The ionization energy of Rn is 10.75 eV.

In the gas phase, Co has an ionization energy of 7.88 eV as a free atom.